First-principles data

Crystal; Space group; System; Method; Remark; Result; experiment
La3Ir electrode on amorphous HfO2; -; -; DFT (r2SCAN); "a learned potential made the glass; this method failed a lab check: effective work function on HfO₂"; effective work function 3.29 eV; -
Tb-Cd-Sn compound TbCdSn; P6_3/mmc; (11-20) surface plane; DFT (r2SCAN); -; surface energy γ 1.0 J/m²; -
Rb5Cl4I; C2/m; (100) surface plane, t_film = 6.8 Å; DFT (r2SCAN); -; surface energy γ 0.3 J/m²; -
LaSc5O9; Cm; -0.8% uniaxial strain along [010]; DFT-PBEsol; -; "strain energy Es 0.508 meV per atom; uniaxial stress (tension positive) -1.720 GPa"; -
Rb3Sc3NpS8 (rubidium scandium neptunium sulfide); R-3m; -; r2SCAN+rVV10; -; "atomisation energy per atom 4.96 eV per atom; density 3.77 g/cm3; ΔHf (incl. SOC) -1.996 eV per atom"; -
SrNiGe3 (strontium nickel germanide); I4mm; -; DFT (r2SCAN); -; "superconducting pairing gap 0.060 meV; London penetration length 49 nm; SC coherence length (ξ) 1700 nm; renormalized Sommerfeld coefficient γ0(1 + λep) 5.7 mJ/(K² mol of formula units); N(EF) for both spins 0.34 per eV per atom; unscreened plasma frequency 4.8 eV"; -
amorphous SnO2-doped In2O3 (21.4 mol% SnO2); -; -; r2SCAN+rVV10; a learned potential made the glass; "cv (harmonic, 500 K) 0.415 J/(g K); cv (harmonic, 600 K) 0.426 J/(g K)"; -
SrCaGa2Si2 (strontium calcium gallium silicide); P6_3/mmc; -; DFT (r2SCAN); -; ρλ along the worst axis 38.1 ×10⁻¹⁶ Ω m²; -
Fe5Cu; Cmmm; -; DFT (r2SCAN); -; "Re εr at 633 nm wavelength -3.7; imaginary permittivity ε″ at 633 nm 17"; -
La-Ni-Sn compound La3NiSn7; Amm2; -; DFT (r2SCAN); -; density of electronic states at εF 0.41 per eV per atom; -
Eu2SiO3Cl2; I4/m; 151Eu Mössbauer spectrum; DFT (r2SCAN); -; "isomer shift at Eu nuclei (EuF3 standard) -14.3 mm/s; Eu quadrupole interaction eQV_zz 22.37 mm/s; Vzz(Eu) 17.8 ×10²¹ V/m²; quadrupole asymmetry parameter for europium 0.65"; -
Ta4AlGe (tantalum aluminum germanide); P4/mcc; Ti atom occupying a Ta lattice site (Ti_Ta), 1/16 substitution; DFT (r2SCAN); -; substitution energy -0.4 eV; -
Ag2CdSiSe2S2; Fmm2; -; DFT (r2SCAN); -; "highest electromechanical coupling k² in the thickness-shear mode 4.1 %; maximum e31,f 0.32 C m⁻²; maximum thin-film energy harvesting figure of merit 1.2 GPa"; -
LaRh3B; Pm-3m; (100) surface, ending in Rh2B over LaRh; DFT (r2SCAN); -; work function φ 5.3 eV; -
Cs2TlAlAs2 (cesium thallium aluminum arsenide); Ibam; -; r2SCAN+rVV10; -; "energy above the hull (EAH) 70 meV per atom; atomisation energy per atom 2.84 eV per atom; density 5.44 g/cm3; ΔHf (incl. SOC) -0.533 eV per atom"; -
BaAl2Si2; P-3m1; -; DFT (r2SCAN); -; "solar-weighted absorptance of an optically thick sample 58 %; daylight transmission at 10 nm thickness 33 %; hyperbolic spectral bandwidth Δ(ħω) 0.00 eV; average interband ε₂ between 800 and 2500 nm 7.5"; -
Cu2ZnGe0.625Sn0.375S4; I-42m; random-alloy phase; DFT (r2SCAN); -; atomic volume 19 Å^3/atom; -
ZrCuGeAs; P4/nmm; (001) surface, ending in As over Zr; DFT (r2SCAN); -; work function φ 5.2 eV; -
ZnO (zinc oxide); -; Si–N complex (Si_Zn–N_O); hybrid DFT (HSE06); shallow levels aren't counted; only thermodynamically stable charge state 1 e; -
Chevrel-phase CuMo3S4; P-1; (100) surface plane, S termination above Cu; DFT (r2SCAN); -; surface energy γ 0.4 J/m²; -
perovskite-type HoRh3B; -; -; DFT (r2SCAN); -; "11 component of the elastic stiffness tensor in Voigt notation 374 GPa; 12 component of the elastic stiffness tensor in Voigt notation 111 GPa; 44 component of the elastic stiffness tensor in Voigt notation 77.2 GPa"; -
Ba16LaMn7O32 (barium lanthanum manganese oxide); C2/m; -; r2SCAN+U; -; atomic volume 15 Å^3/atom; -
Sb4O2S2TeSe; Cm; +1% strain applied along the [010] axis; r2SCAN+D3(BJ); -; "cell parameter a 11.52 angstrom; lattice constant b 4.142 angstrom; cell length c 10.35 angstrom; density 5.461 g/cm3; average nearest-neighbor distance ⟨dNN⟩ 2.324 angstrom; minimum distance from S to its nearest neighbors 2.426 angstrom"; -
Ag2CdGeS4; Pmn21; -; DD-RSH-CAM with spin-orbit coupling; -; calculated electronic band gap 2.3 eV; Ag2CdGeS4 (Pna21): band gap 2.32 eV (UV/vis/NIR diffuse reflectance)